First-principles data

With r²SCAN, we obtain for O7 Pa2 Ra3 (I4/mmm) a convex hull distance ΔE_hull of 41 meV per atom, a cohesive energy (E_coh) of 6.37 eV atom⁻¹, a density of states at the Fermi level of 0.26 per eV per atom, a Sommerfeld parameter γ from the bare DOS at EF of 7.4 mJ/(mol K²), a D_calc of 8.86 g/cm^3 and an E_form (SOC) of -3.286 eV atom⁻¹.
Calculations on Au1 Cu1 Ge2 Y2 (P3m1) with r²SCAN yield a convex hull distance ΔE_hull of 17 meV per atom, a cohesive energy (E_coh) of 4.71 eV atom⁻¹, a density of states at the Fermi level of 0.14 per eV per atom, a Sommerfeld parameter γ from the bare DOS at EF of 2.04 mJ/(mol K²), a D_calc of 8.10 g/cm^3 and an E_form (SOC) of -0.838 eV atom⁻¹.
Calculations on Al5 Co4 Ni1 (P4/mmm) with r²SCAN yield a convex hull distance ΔE_hull of 4 meV per atom, a cohesive energy (E_coh) of 4.72 eV atom⁻¹, a density of states at the Fermi level of 0.30 per eV per atom, a Sommerfeld parameter γ from the bare DOS at EF of 7.0 mJ/(mol K²) and a D_calc of 6.22 g/cm^3.
With r²SCAN, we obtain for Bi₄Si₃O₁₂ (bismuth orthosilicate) (I-43d) a mean atomic volume Vat (T = 300 K) of 14.56 A^3/atom, a density at 300 K of 6.68 g/cm^3, a static bulk modulus B0 of 66 GPa, a B(0 K) of 63 GPa, a B(300 K) of 62 GPa and an isobaric heat capacity at 300 K of 346 J/(mol K). When it is measured, the volume is 14.32 Å³/atom (diffraction), the density is 6.6 g/cm³ (eulytite) and the heat capacity is 354.7 J/(mol K) (single crystal, 298 K).
With r2SCAN+rVV10, we obtain for PbC₄NH₅S₂ (P-1) a S_vib(50 K) of 29 J/(mol K), a S_vib(100 K) of 68 J/(mol K), a S_vib(200 K) of 134 J/(mol K), a S_vib(298 K) of 188 J/(mol K), a S_vib(600 K) of 317 J/(mol K) and a S_vib(1000 K) of 439 J/(mol K).
Calculations on Fe3 O8 Rh1 Zn2 (R-3m) with r2SCAN+U yield a constant-volume heat capacity at 50 K of 31 J/(mol K), a constant-volume heat capacity at 100 K of 98 J/(mol K), a constant-volume heat capacity at 200 K of 209 J/(mol K), a constant-volume heat capacity at 298 K of 267 J/(mol K), a constant-volume heat capacity at 600 K of 325 J/(mol K) and a constant-volume heat capacity at 1000 K of 340 J/(mol K).
Calculations on NbCoGa2 (P4/mmm) with PBEsol+DMFT yield a Sommerfeld coefficient γ of 9.820 mJ/(mol K²).
Calculations on In1 Ru3 V2 (P4/mmm) with r²SCAN yield a convex hull distance ΔE_hull of 0.0 meV per atom, a cohesive energy (E_coh) of 5.41 eV atom⁻¹, a density of states at the Fermi level of 0.76 per eV per atom, a Sommerfeld parameter γ from the bare DOS at EF of 10.80 mJ/(mol K²) and a D_calc of 9.95 g/cm^3.
With r²SCAN, we obtain for C10 Eu1 (Im-3) a convex hull distance ΔE_hull of 255 meV per atom, a cohesive energy (E_coh) of 6.93 eV atom⁻¹, a density of states at the Fermi level of 0.05 per eV per atom, a Sommerfeld parameter γ from the bare DOS at EF of 1.3 mJ/(mol K²) and a D_calc of 4.16 g/cm^3.
With r²SCAN, we obtain for Pd3Pb a volume change on formation from the elements of -11.1 %, a heat of formation of -126.0 kJ/mol, a signed distance to the convex hull of competing phases (negative if stable) of -48 kJ/mol, a Young's modulus of 131 GPa, a bulk modulus of 145 GPa and a G of 48 GPa.
Calculations on Fe1 Hf2 V3 (P6₃/mmc) with PBEsol+DMFT yield a Sommerfeld coefficient γ of 14.742 mJ/(mol K²).
With PBEsol+DMFT, we obtain for Al3 Co1 Ni2 Ru2 (11-20) (R3m) (4.1 Å thick film) a Sommerfeld coefficient γ of 60.192 mJ/(mol K²).
With r²SCAN, we obtain for Hf1 Pd2 Sc1 (Fm-3m) a convex hull distance ΔE_hull of 51 meV per atom, a cohesive energy (E_coh) of 5.39 eV atom⁻¹, a density of states at the Fermi level of 0.84 per eV per atom, a Sommerfeld parameter γ from the bare DOS at EF of 7.92 mJ/(mol K²), a D_calc of 10.05 g/cm^3 and an E_form (SOC) of -0.746 eV atom⁻¹.
With r²SCAN, we obtain for Ag5 Ca1 Mg1 (I-4m2) a convex hull distance ΔE_hull of 2 meV per atom, a cohesive energy (E_coh) of 2.79 eV atom⁻¹, a density of states at the Fermi level of 0.31 per eV per atom, a Sommerfeld parameter γ from the bare DOS at EF of 5.04 mJ/(mol K²) and a D_calc of 7.24 g/cm^3.
With PET-MAD, harmonic, at constant volume, on a structure that the potential relaxed and DFT didn't, we obtain for O10 Y6 (C2/m) a harmonic vibrational heat capacity at T = 298 K using a machine-learning force field (MLFF) of 320 J/(mol K).
With PBEsol+DMFT, we obtain for VSe₂ (vanadium(IV) selenide) (Pbca) a Sommerfeld coefficient γ of 24.528 mJ/(mol K²).
With r²SCAN, we obtain for Zr2Rh3Pt3 (Pmmm) a convex hull distance ΔE_hull of 0.0 meV per atom, a cohesive energy (E_coh) of 6.57 eV atom⁻¹, a density of states at the Fermi level of 0.73 per eV per atom, a Sommerfeld parameter γ from the bare DOS at EF of 13.76 mJ/(mol K²), a D_calc of 14.28 g/cm^3 and an E_form (SOC) of -0.963 eV atom⁻¹.
Calculations on V3Rh4Cu (Pmma) with r²SCAN yield a convex hull distance ΔE_hull of 39 meV per atom, a cohesive energy (E_coh) of 5.31 eV atom⁻¹, a density of states at the Fermi level of 0.57 per eV per atom, a Sommerfeld parameter γ from the bare DOS at EF of 10.80 mJ/(mol K²) and a D_calc of 9.83 g/cm^3.
With r²SCAN, we obtain for B8 Nb7 Ru6 (P6/m) a constant-volume heat capacity at 50 K of 46 J/(mol K), a constant-volume heat capacity at 100 K of 176 J/(mol K), a constant-volume heat capacity at 200 K of 334 J/(mol K), a constant-volume heat capacity at 298 K of 414 J/(mol K), a constant-volume heat capacity at 600 K of 489 J/(mol K) and a constant-volume heat capacity at 1000 K of 510 J/(mol K).
With PBEsol+DMFT, we obtain for NbP (Pnma) (on the lattice of WP) a Sommerfeld coefficient γ of 1.456 mJ/(mol K²). Experiment gives NbP (I41md) a Sommerfeld coefficient of 0.15 mJ/(mol K²) (below 10 K, from the heat capacity, on a single crystal).
With PBEsol+DMFT, we obtain for Nb2 Se5 (C2/m) a Sommerfeld coefficient γ of 1.456 mJ/(mol K²).
Calculations on Ba4SrIn (P4/mmm) with r²SCAN yield a convex hull distance ΔE_hull of 32 meV per atom, a cohesive energy (E_coh) of 2.27 eV atom⁻¹, a density of states at the Fermi level of 0.44 per eV per atom, a Sommerfeld parameter γ from the bare DOS at EF of 6.24 mJ/(mol K²) and a D_calc of 3.70 g/cm^3.
With r2SCAN, quasi-harmonic to first order, at constant pressure, with the electrons' part, if any, we obtain for Bi1 Rb1 Sr1 (Pnma) a heat capacity at constant pressure at 300 K (r2SCAN) of 75.6 J/(mol K).
Calculations on a (110) film of Ti3W2Zn (about 9 Å thick, with Zr for the outermost Ti) with PBEsol+DMFT yield a Sommerfeld coefficient γ of 14.712 mJ/(mol K²).
Calculations on Ag3 Ca4 Ga1 (Pmm2) with r²SCAN yield a convex hull distance ΔE_hull of 23 meV per atom, a cohesive energy (E_coh) of 2.81 eV atom⁻¹, a density of states at the Fermi level of 0.65 per eV per atom, a Sommerfeld parameter γ from the bare DOS at EF of 12.24 mJ/(mol K²) and a D_calc of 4.33 g/cm^3.
With r²SCAN, we obtain for MoCrP2 (Imm2) a convex hull distance ΔE_hull of 96 meV per atom, a cohesive energy (E_coh) of 4.52 eV atom⁻¹, a density of states at the Fermi level of 0.39 per eV per atom, a Sommerfeld parameter γ from the bare DOS at EF of 3.68 mJ/(mol K²) and a D_calc of 6.32 g/cm^3.
Calculations on Rh1 Ru7 (Fm-3m) with PBEsol+DMFT yield a Sommerfeld coefficient γ of 23.576 mJ/(mol K²).
Calculations on In1 Rh2 W1 (P4/mmm) with r²SCAN yield a convex hull distance ΔE_hull of 64 meV per atom, a cohesive energy (E_coh) of 5.60 eV atom⁻¹, a density of states at the Fermi level of 0.48 per eV per atom, a Sommerfeld parameter γ from the bare DOS at EF of 4.52 mJ/(mol K²), a D_calc of 13.49 g/cm^3 and an E_form (SOC) of -0.285 eV atom⁻¹.
Calculations on FeCoRh2 (I-4m2) with r²SCAN yield a convex hull distance ΔE_hull of 97 meV per atom, a cohesive energy (E_coh) of 5.10 eV atom⁻¹, a density of states at the Fermi level of 0.70 per eV per atom, a Sommerfeld parameter γ from the bare DOS at EF of 6.64 mJ/(mol K²) and a D_calc of 10.21 g/cm^3.
Calculations on Ca2Pd2Au3 (C2/m) with r²SCAN yield a convex hull distance ΔE_hull of 13 meV per atom, a cohesive energy (E_coh) of 3.92 eV atom⁻¹, a density of states at the Fermi level of 0.32 per eV per atom, a Sommerfeld parameter γ from the bare DOS at EF of 5.32 mJ/(mol K²), a D_calc of 10.37 g/cm^3 and an E_form (SOC) of -0.687 eV atom⁻¹.
With PBEsol+DMFT, we obtain for Ta1 Ti2 W3 (P4/mmm) a Sommerfeld coefficient γ of 21.150 mJ/(mol K²).
With r²SCAN, we obtain for Y3CuSn3 (C2/m) a convex hull distance ΔE_hull of 41 meV per atom, a cohesive energy (E_coh) of 4.46 eV atom⁻¹, a density of states at the Fermi level of 0.44 per eV per atom, a Sommerfeld parameter γ from the bare DOS at EF of 7.21 mJ/(mol K²), a D_calc of 6.54 g/cm^3 and an E_form (SOC) of -0.740 eV atom⁻¹.